r²SCAN, harmonic run on cubic Ru2ScSb (Fm-3m), element: Sb finished: ω_upper/ω_lower of the lowest phonon gap (r2SCAN, 1 if none) = 1.23, zero-point vibrational energy (ZPVE) from the r2SCAN meta-GGA = 35.8 meV per atom, vibrational contribution to the entropy at 298 K using the r²SCAN functional = 116.0 J/(mol K), C_v (r2SCAN, harmonic, T = 298 K) = 92.4 J/(mol K), mean vibration frequency of antimony atoms with the r²SCAN meta-GGA = 161 cm⁻¹, RMS displacement of Sb along one axis at 298 K (r2SCAN) = 0.056 Å
DFT (LDA) run on rock-salt potassium iodide (KI) finished: directionally averaged linear coefficient of thermal expansion (CTE) at room temperature = 33.35 ×10⁻⁶ K⁻¹, thermodynamic Grüneisen parameter γ_th at room temperature = 1.571, C_P(T = 300 K) = 51.42 J/(mol K), S(298.15 K) = 101.48 J/(mol K); vs expt.: linear thermal expansion coefficient 43 10⁻⁶/K (313 K), Grüneisen parameter 1.63 (298.15 K, thermodynamic), heat capacity 52.93 J/(mol K) (298 K), standard entropy 106.3 J/(mol K) (cubic, 298 K)
r²SCAN, harmonic, at constant volume run on orthorhombic LiZnPO4 (lithium zinc phosphate) (Pnma) finished: C_v (r2SCAN, harmonic, T = 298 K) = 119.7 J/(mol K)
DFT-PBEsol run on B2 ruthenium monosilicide (RuSi) finished: directionally averaged linear coefficient of thermal expansion (CTE) at room temperature = 7.961 ×10⁻⁶ K⁻¹, thermodynamic Grüneisen parameter γ_th at room temperature = 2.248, C_P(T = 300 K) = 44.78 J/(mol K), S(298.15 K) = 46.94 J/(mol K)
a learned potential, harmonic, at constant volume, on a structure that the potential relaxed and DFT didn't run on Li2SrMg2Pt (P-3m1), element: Sr finished: harmonic phonon heat capacity at 298 K calculated with a machine-learned potential = 136.2 J/(mol K)
DFT-PBEsol run on ω-Zr (P6/mmm) finished: lowest zone-center optical phonon frequency (negative if imaginary) = 66.64 cm⁻¹, directionally averaged linear coefficient of thermal expansion (CTE) at room temperature = 6.976 ×10⁻⁶ K⁻¹, α_⊥c(300 K) = 10.27 ×10⁻⁶ K⁻¹, α_c at room temperature = 0.397 ×10⁻⁶ K⁻¹, thermodynamic Grüneisen parameter γ_th at room temperature = 1.152, C_P(T = 300 K) = 24.94 J/(mol K); vs expt.: Zr (hcp, P63/mmc): linear thermal expansion coefficient 5.7 10⁻⁶/K, linear thermal expansion coefficient 6.96 10⁻⁶/K (along c, 293 K), Grüneisen parameter 0.9 (293 K); Zr (hexagonal, P63/mmc): heat capacity 25.6 J/(mol K) (298 K); Zr (α, hcp, P63/mmc): linear thermal expansion coefficient 5.65 10⁻⁶/K (in the basal plane)
r²SCAN+rVV10, harmonic, at constant volume run on BrF5 (I4) finished: C_v (r2SCAN, harmonic, T = 298 K) = 119.4 J/(mol K)
PET-OMAD-S (machine-learned potential) run on full-Heusler SnNi2Zr finished: lowest zone-center optical phonon frequency (negative if imaginary) = 106.1 cm⁻¹, directionally averaged linear coefficient of thermal expansion (CTE) at room temperature = 16.36 ×10⁻⁶ K⁻¹, thermodynamic Grüneisen parameter γ_th at room temperature = 2.752, C_P(T = 300 K) = 99.96 J/(mol K), S(298.15 K) = 155.96 J/(mol K)
PET-OMAD-S (machine-learned potential) run on c-silicon (Si) finished: directionally averaged linear coefficient of thermal expansion (CTE) at room temperature = 1.890 ×10⁻⁶ K⁻¹, thermodynamic Grüneisen parameter γ_th at room temperature = 0.300, C_P(T = 300 K) = 20.11 J/(mol K), S(298.15 K) = 20.22 J/(mol K); vs expt.: linear thermal expansion coefficient 2.6 10⁻⁶/K (diamond structure, 298 K), Grüneisen parameter 0.466 (295 K, from compiled thermal expansion), heat capacity 20 J/(mol K) (cubic, single crystal), standard entropy 4.497 cal/(mol K) (diamond, 298 K)
DFT-PBEsol run on tetragonal CdKAs (P4/nmm) finished: lowest zone-center optical phonon frequency (negative if imaginary) = 63.58 cm⁻¹, directionally averaged linear coefficient of thermal expansion (CTE) at room temperature = 22.43 ×10⁻⁶ K⁻¹, α_⊥c(300 K) = 22.01 ×10⁻⁶ K⁻¹, α_c at room temperature = 23.28 ×10⁻⁶ K⁻¹, thermodynamic Grüneisen parameter γ_th at room temperature = 1.308, C_P(T = 300 K) = 74.82 J/(mol K)
PBEsol, quasi-harmonic to first order, at constant pressure, with the electrons' part, if any run on cubic BiRhDy (F-43m) finished: heat capacity at constant pressure at 300 K by PBEsol = 76.8 J/(mol K)
PET-OMAD-S (machine-learned potential) run on matlockite-type SrFCl (P4/nmm) finished: lowest zone-center optical phonon frequency (negative if imaginary) = 104.5 cm⁻¹, directionally averaged linear coefficient of thermal expansion (CTE) at room temperature = 20.05 ×10⁻⁶ K⁻¹, α_⊥c(300 K) = 31.41 ×10⁻⁶ K⁻¹, α_c at room temperature = -2.662 ×10⁻⁶ K⁻¹, thermodynamic Grüneisen parameter γ_th at room temperature = 1.581, C_P(T = 300 K) = 71.91 J/(mol K)
PBEsol+DMFT at 600 K with a fixed double counting run on monoclinic Fe2AsSe3 (Pm), double counting: fixed, kelvin: 600 finished: magnetic-ion contribution to the states at the poorer edge of the DMFT gap (0 if there is no gap or a wide band sets it) = 0.0 %, electronic heat capacity coefficient by DMFT = 18.6 mJ/(mol K²)
r²SCAN+rVV10, harmonic, at constant volume run on marcasite iron ditelluride (FeTe2), element: Te finished: C_v (r2SCAN, harmonic, T = 298 K) = 69.9 J/(mol K); vs expt.: heat capacity 17.6 cal/(mol K) (298 K)
r²SCAN, harmonic, at constant volume run on cubic Sn4Co4Pa3Th (P-43m) finished: C_v (r2SCAN, harmonic, T = 298 K) = 290 J/(mol K)
PBEsol+DMFT at 600 K run on TiSBr (P21/m), double counting: following, kelvin: 600 finished: magnetic-ion contribution to the states at the poorer edge of the DMFT gap (0 if there is no gap or a wide band sets it) = 0.0 %, electronic heat capacity coefficient by DMFT = 5.7 mJ/(mol K²)